Within r2SCAN meta-GGA, cubic perovskite BaRuO3 [Pm-3m] is found to have a DOS(E$_F$) of 0.24 per eV per atom.
Holes in Ge$_2$TeSe [Pm] was studied in HSE06 + SOC, where its maximum PF/τ at 300 K equals 13 ×10¹⁰ W/(m K² s), its maximum PF/τ at 600 K equals 44 ×10¹⁰ W/(m K² s) and its maximum PF/τ at 900 K equals 80 ×10¹⁰ W/(m K² s).
The C interstitial in Al$_7$BN$_8$ [Cm] was studied in r2SCAN with HSE06 band edges, where its ZPL energy for hole capture by the 0 charge state equals 2.59 eV, its avg. phonon energy (h⁺ capture at q = 0) equals 100 meV, its classical barrier for nonradiative hole capture in charge state 0 equals 0.51 eV and its photoluminescence peak energy for radiative recombination of a valence-band hole with the defect in charge state 0 equals 1.49 eV.
Al$_4$Ir$_2$CoLa [R-3m] was studied in r2SCAN meta-GGA, where its shear modulus μ equals 71.3 GPa, its Young's modulus equals 179 GPa, its Poisson coefficient equals 0.26, its density equals 8.47 g/cm^3, its hydrostatic bulk modulus equals 118 GPa and its elastic anisotropy index Aᵁ equals 0.74.
La$_4$AsS$_2$ [Cmcm] was studied in r2SCAN+rVV10, where its V$_{zz}$ at the As nucleus equals 7.94 ×10²¹ V/m², its As-site field-gradient asymmetry parameter equals 0.79, its As quadrupolar coupling magnitude equals 59.7 MHz, its highest pure quadrupole resonance frequency of arsenic equals 32.8 MHz, its V$_{zz}$ at the S nucleus equals -0.78 ×10²¹ V/m² and its S-site field-gradient asymmetry parameter equals 0.05.
Within r2SCAN meta-GGA, SiO$_2$/Si(001):Ni_i, graded interface (areal density 0.42 × 10¹⁴ cm⁻²) (remark: an idealized interface; this method failed its lab check) is found to have a segregation energy from bulk Si of -0.19 eV and a ΔV$_{dopant}$ (electron energy, SiO$_2$ − Si) of 0.00 eV.
Within r2SCAN+rVV10, carbon disulfide [Cmce] is found to have a calculated minimum direct band gap of 3.150 eV.
C$_9$H$_4$FeN$_2$O$_4$ [P2$_1$/c] was studied in r2SCAN+rVV10, where its elastic tensor component C$_{44}$ equals 14.3 GPa, its elastic tensor component C$_{55}$ equals 30.4 GPa, its elastic tensor component C$_{66}$ equals 30.1 GPa, its elastic tensor component C$_{15}$ equals 24.4 GPa, its elastic tensor component C$_{25}$ equals 7.0 GPa and its elastic tensor component C$_{35}$ equals 32.0 GPa.
Within HSE06 hybrid DFT, the (101) surface of Cu2GaBSe4 [I-4] (ending in Cu over Se and Cu, from the bulk band edges) is found to have an E$_{vac}$ − E$_{VBM}$ of 5.37 eV.
RbCsF$_3$ [Cm] was studied in HSE06 hybrid DFT, where its magnitude of the largest F magnetic moment within atomic spheres equals 0.48 Bohr magnetons.
SnSiS2Te2 [P21] was studied in PET-OMat-S+D3(BJ) (machine-learned potential), where its cell volume per atom equals 30.2 Å³ per atom.
NbTa$_5$Sb$_2$ [P-4m2] was studied in r2SCAN meta-GGA, where its K$_0$ equals 196 GPa.
Within r2SCAN+rVV10, InHgMoF$_6$ [P312] (using the MoZnInF$_6$ cell parameters) is found to have a magnetic moment per atom of 0.33 μB per atom.
Within optB88-vdW, GaInSc$_4$Y$_2$C$_2$ [I4/mmm] is found to have an E$_{form}$ of -0.71 eV atom⁻¹.
The O self-interstitial in Rb$_2$Bi$_2$Se$_3$O$_9$F$_2$ [Cm] was studied in HSE06 hybrid DFT, where its ε(0/1+) − E$_v$ equals 0.89 eV, its E$_c$ − ε(0/1+) equals 3.64 eV, its ε(2-/0) − E$_v$ equals 1.67 eV and its E$_c$ − ε(2-/0) equals 2.86 eV.
Within r2SCAN+U, CrSnF4 [C2/c] is found to have an average Bader charge of Cr of 1.61 e, an average Bader charge of Sn of 1.59 e and an average Bader charge of F of -0.80 e.
HfLiSbS$_4$ [Imma] was studied in r2SCAN shifted to the HSE06 gap, where its refractive index n (λ → ∞) equals 2.93, its ion-clamped dielectric constant equals 8.60, its index of refraction at 589 nm equals 3.80, its birefringence in the long-wavelength limit equals 0.122, its birefringence value (Δn) at λ = 589 nm equals 0.392 and its absorption threshold for vertical transitions at α = 1 μm⁻¹ equals 2.07 eV.
A neutral S vacancy (site 4 of 7) in Pb$_5$Mg$_3$S$_7$Se [Cm] (48 atoms per supercell, pure elements as reference) was studied in GGA-PBEsol (remark: doubtful), where its E$_f$ equals 3.51 eV.
A Cu antisite on the Ge site in wurtzite-stannite copper cadmium germanium sulfide was studied in HSE06 hybrid DFT (remark: further charges may be stable), where its ε(2-/1-) − E$_v$ equals 0.99 eV and its E$_c$ − ε(2-/1-) equals 0.68 eV.
Within r2SCAN meta-GGA, Ag$_2$Pd$_3$S [P4$_1$32] is found to have a palladium 4d density of states at the Fermi energy per eV per palladium atom of 0.41, a silver 4d density of states at the Fermi energy per eV per silver atom of 0.020 and a sulfur 3p density of states at the Fermi energy per eV per sulfur atom of 0.52.
CoCaF$_5$ [C2/c] was studied in HSE06 hybrid DFT, where its magnitude of the largest Co magnetic moment within atomic spheres equals 3.17 Bohr magnetons and its magnitude of the largest F magnetic moment within atomic spheres equals 0.15 Bohr magnetons.
CaCu2SiSe4 [I-42m] was studied in r2SCAN meta-GGA, where its maximum e$_{33}$ over all directions equals 0.53 C m⁻², its largest longitudinal piezoelectric charge coefficient equals 21.3 pC/N, its maximum shear piezoelectric coefficient d equals 87.0 pC/N, its absolute value of the hydrostatic piezoelectric modulus d$_h$ equals 0.0 pC/N, its largest longitudinal piezoelectric voltage constant equals 186 mV m/N and its maximum thickness-mode electromechanical coupling coefficient k_t² equals 3.6 %.
Bi2OS2 [P4/nmm] was studied in r2SCAN+D3(BJ), where its calculated bandgap energy equals 1.10 eV. As measured, it has an optical gap of 0.99 eV (from a Tauc plot that assumes a direct transition, at an unstated temperature, by diffuse reflectance, on a powder).
CB electrons in rhombohedral bismuth triiodide [R-3] was studied in r2SCAN + SOC, where its S (300 K, doping 1e+18 cm⁻³) equals -527 uV/K, its S (300 K, doping 1e+19 cm⁻³) equals -330 uV/K, its S (300 K, doping 1e+20 cm⁻³) equals -149 uV/K and its S (300 K, doping 1e+21 cm⁻³) equals -30 uV/K.
Mo substituting for Ga in AlGa$_3$O$_6$ [P-1] was studied in the study of a defect in HSE06 (with r2SCAN's lattice and size correction), where its depth of the defect donor level from the conduction band edge (HSE06 hybrid functional) equals 1.49 eV and its ionisation energy of the defect's deepest level with respect to the nearer band edge (HSE06) equals 1.92 eV.
Within r2SCAN meta-GGA, In3Ga3Sn [P63/m] is found to have an absorptive part of the interband relative permittivity at 0.5 eV of 224, an absorptive part of the interband relative permittivity at 0.75 eV of 129, an absorptive part of the interband relative permittivity at 1 eV of 73, an absorptive part of the interband relative permittivity at 1.25 eV of 55, an absorptive part of the interband relative permittivity at 1.5 eV of 40 and an absorptive part of the interband relative permittivity at 2 eV of 15.
Within r2SCAN meta-GGA, RhOsHf$_2$ [Fm-3m] is found to have a magnetic moment per atom of 0.00 μB per atom.
Within GGA-PBEsol, IrRuGa$_2$ [Fm-3m] is found to have a near-Fermi-level density of states (DOS, window half-width ≈ 0.2 eV) of 0.348 states/eV per atom, a G$_{VRH}$ of 105.8 GPa, an isotropic Young's modulus in the Voigt–Reuss–Hill (VRH) scheme of 276.8 GPa, a second-order elastic constant C$_{11}$ of 384.0 GPa, a second-order elastic constant C$_{12}$ of 167.6 GPa and a second-order elastic constant C$_{44}$ of 104.3 GPa.
Li$_2$KBO$_3$ (011) [Pnma] (terminated by K over Li and O) was studied in r2SCAN meta-GGA, where its γ$_{surf}$ equals 0.49 J/m².
Cu$_{10}$YSr [Pmmm] was studied in r2SCAN meta-GGA, where its number of electrons in occupied 4d states per Y atom equals 2.2, its normalized first moment of the occupied Y 4d projected density of states about E$_F$ equals -2.82 eV, its number of electrons in occupied 3d states per Cu atom equals 9.8 and its normalized first moment of the occupied Cu 3d projected density of states about E$_F$ equals -3.15 eV.
Ga$_4$Ti$_2$Tb [I4/mmm] was studied in r2SCAN meta-GGA, where its resistivity–mean free path product along the worst axis equals 26.3 ×10⁻¹⁶ Ω m².
Ti$_{16}$CsSb$_{18}$ (010) [Pmm2] was studied in r2SCAN+rVV10, where its γ$_{surf}$ equals 0.26 J/m².